First-principles data

compound; symmetry; case; functional; remark; result; observed
beta-Ga2O3; -; complex of a Be substitutional on Ga and a Ca substitutional on Ga; HSE06 hybrid DFT; the host may rearrange around Be_Ga–Ca_Ga(+1); pairing energy for Fermi level at the host's own trapped hole's level (isolated defects minus complex) 0.99 eV; -
K3Li2VF8; P-3m1, trigonal; -; HSE06 hybrid DFT; -; max abs(m) in V atomic spheres 1.54 μ_B; -
KLiCeS3; P21/m; -; r²SCAN+rVV10; -; b-axis electron effective mass 27 m_e; -
ScIr3B; P63/mmc, hexagonal; -; r2SCAN meta-GGA; -; cell volume per atom 14 Å³ per atom; ScIr3B (Pm-3m): volume = 12.79 Å³/atom (diffraction)
ZrBr3; P63/mcm, hexagonal; -; r²SCAN+rVV10; -; "% change in a per 1% change in cell volume 0.46; percentage lattice strain Δc/c at 1% volume dilatation 0.09"; -
InZrSc5Sn; Amm2; -; N12; doubtful: it includes the strain energy of another functional's geometry; E_form -0.4 eV per atom; -
BaRh3GeB; Cmcm; -; r2SCAN meta-GGA; -; "small-sphere absorption in water over the 400–700 nm range 16 μm²/μm³; small-sphere absorption in water over the 700–1350 nm range 5.0 μm²/μm³"; -
Li4Mo5O17; P-1, triclinic; -; r2SCAN meta-GGA; -; "hole effective mass at 12 degrees from the crystallographic a direction 12 m_e; valence-band hole effective mass at an angle of 13° to c 47 m_e"; -
BaCa2WN4; Pbca, orthorhombic; -; r²SCAN shifted to the HSE06 gap; -; "refractive index n (λ → ∞) 2.29; ion-clamped dielectric constant 5.24; optical constant n at 589 nm 2.40; zero-frequency electronic birefringence Δn(0) 0.031; birefringence (λ = 589 nm) 0.040; constringence 16"; -
Pt12CuZn3; P4/mmm, tetragonal; -; r2SCAN meta-GGA; -; "average Bader volume of Pt 16.4 Å³; average Bader volume of Cu 9.9 Å³; average Bader volume of Zn 9.7 Å³"; -
CuGaSeS; I212121, orthorhombic; -; HSE06 with spin–orbit coupling; -; relaxation-time-normalized electrical conductivity of the undoped crystal at 900 K 0.00011 ×10¹⁸ per Ω m s; -
Np2Pt2Bi; P4/mbm; -; r2SCAN meta-GGA; -; computed band gap E_g 0.0 eV; -